Simulation summary

With DFT-HSE06, we obtain for the Mo_W defect in tungstenite (WS₂) (No. 194) (remark: shallow levels aren't counted) an only stable charge state of 0 e.
With DFT-r2SCAN, we obtain for orthorhombic Mg₂HfPd₃ (No. 65) a plasma frequency ωp of 5.04 eV, a Fermi-surface rms average of vF of 6.10 ×10⁵ m/s, a ρ·λ of 12.4 ×10⁻¹⁶ Ω m², a minimum plasma frequency of 4.80 eV, an ωp,max of 5.27 eV and a product of bulk resistivity and mean free path (ρ0λ) along the optimal axis of 11.6 ×10⁻¹⁶ Ω m².
With r2SCAN+rVV10, we obtain for monoclinic C₁₂H₂₀BPSi (No. 4) a mean atoms-in-molecules (AIM) charge on Si of 2.90 e, a mean atoms-in-molecules (AIM) charge on B of 1.72 e, a mean atoms-in-molecules (AIM) charge on C of -0.42 e, a mean atoms-in-molecules (AIM) charge on P of 1.59 e and a mean atoms-in-molecules (AIM) charge on H of -0.06 e.
Measurements on unstrained In2W3O12 (Pbcn) find a volume of 18.38 Å³/atom (diffraction). Calculations on orthorhombic In₂W₃O₁₂ (ε_biax = +1.5% in the (001) plane) with r2SCAN+D3(BJ)+SOC yield a volume per atom of 18.7 A^3/atom.